First-principles data

[DFT (PBE)] V3Os (space group Pm-3n): net spin moment = 0.0 μ_B/atom
[r2SCAN meta-GGA] VWC2 (space group R-3m): K0 = 346 GPa
[DFT (PBEsol)] CaCdSi (space group P6_3/mmc): mass per unit volume = 4.46 g/cm^3, Fermi-level density of states = 0.15 per eV per atom
[rVV10] SnSb2Se2Te2 (space group R3m), nanosheet, 1 layer: energy of cleavage = 0.5 J m-2
[r2SCAN meta-GGA] Fe2RhSi (space group F-43m): net spin moment = 1.3 μ_B/atom
[GW (G0W0@LDA)] zincblende indium monophosphide (space group F-43m), +0.75% biaxial strain in the (001) plane: calculated minimum vertical band gap = 1.147 eV [measured: unstrained InP (F-43m): band gap 1.3 eV (300 K)]
[VASP (PBEsol with hybrid band edges)] BAs–BP alloy (10% BP) doped with Be to 10^18.75 cm⁻³, grown at 900 °C, anion share 0.5 and a hydrogen partial pressure of 10^−3 bar, with a post-growth anneal at 575 °C: log10 of the p-type carrier density in 1/cm³ = 18.75, supersaturation expressed as a chemical potential difference = -0.180 eV
[r2SCAN meta-GGA] CuAl3As2Se2 (space group P-4m2): mean atomic volume = 22 Å3/atom
[r²SCAN+rVV10] Ca2Si2I (space group R-3m): spin polarization of the current (negative for minority spin) = 0.0 %
[our DFT code (r²SCAN)] GaAs, doped with 10^19.6 cm⁻³ C, grown at 475 °C with anion share 0.7 and 10^−1 bar of hydrogen, annealed at 475 °C: log10 of the p-type carrier density in 1/cm³ = 10.78, supersaturation expressed as a chemical potential difference = 1.83 eV
[crystal optics for second-harmonic generation (r²SCAN+rVV10's bands, shifted to HSE06's gap)] Zn(IO3)(OH) (space group Cc): shortest phase-matched second-harmonic wavelength = 361 nm, Δn at 532 nm = 0.089
[PBEsol+DMFT at 600 K, paramagnetic] BeMnSiO4 (space group Pc), double counting: following, kelvin: 600: calculated energy gap of the paramagnetic state from dynamical mean-field theory = 5.1 eV, largest dynamically screened local magnetic moment along a single axis in the paramagnetic phase (DMFT) = 4.9 Bohr magnetons, largest equal-time local moment ⟨m_z²⟩^(1/2) from dynamical mean-field theory (DMFT) = 4.88 Bohr magnetons
[PET-OMat-S+D3(BJ) (machine-learned potential)] diindium pentatelluride (space group Cmc2_1), nanosheet, 2 layers: energy of cleavage = 0.4 J m-2
[r2SCAN meta-GGA] TaMo2 (space group I4/mmm): mass per unit volume = 12.64 g/cm^3, cohesive energy = 6.59 eV per atom, Fermi-level density of states = 0.37 per eV per atom
[r²SCAN+U] RaBaFe4O8 (space group P312): highest magnetic moment on any atom = 3.65 Bohr magnetons, saturation magnetization = 0.00 T, energy of the lowest non-ferromagnetic order relative to the ferromagnetic state = -349 meV per magnetic atom
[r²SCAN+rVV10] Ca2AgPCl2 (space group P63/mmc): net spin moment = 0.0 μ_B/atom
[DFT (PBEsol)] fluorite-type cobalt disilicide (space group Fm-3m), at 15 GPa: mean atomic volume = 12 Å3/atom [measured: CoSi2 (Fm-3m) at ambient pressure: volume 12.87 Å³/atom (diffraction)]
[r²SCAN, of the electrons alone] K2MgBr4 (space group I4/mmm): n_max − n_min = 0.014, optical refractive index = 1.660
[DFT (PBEsol)] tungsten mononitride (space group P6_3/mmc): lowest optical phonon frequency at Γ (imaginary shown as negative) = 57.67 1/cm
[DFT (PBEsol)] cubic antiperovskite Sr3NSb (remark: without LO-TO splitting): highest phonon wavenumber at q = 0 (without LO–TO splitting) = 239 1/cm
[r²SCAN+rVV10] PdBr2F (space group Immm): transparency bandwidth above the lowest plasmon energy = 3.56 eV, hyperbolic bandwidth = 0.90 eV, CIELAB chroma C*ab = 2, color coordinate L* = 74, redness (a*) = -2, CIE 1976 colour parameter b* = 0.00
[r2SCAN meta-GGA] Y3Mg3Co4 (space group Amm2): mass per unit volume = 4.70 g/cm^3, cohesive energy = 3.70 eV per atom
[PET-OMAD-S (machine-learned potential)] AlB2-type niobium diboride (space group P6/mmm), at 8 GPa: mean atomic volume = 9 Å3/atom
[r²SCAN+U] LiCoO2 (space group Fd-3m): mass per unit volume = 5.13 g/cm^3, energy relative to competing phases = -56 meV/atom [measured: LiCoO2 (layered rhombohedral, R-3m): density 5.05 g/cm³]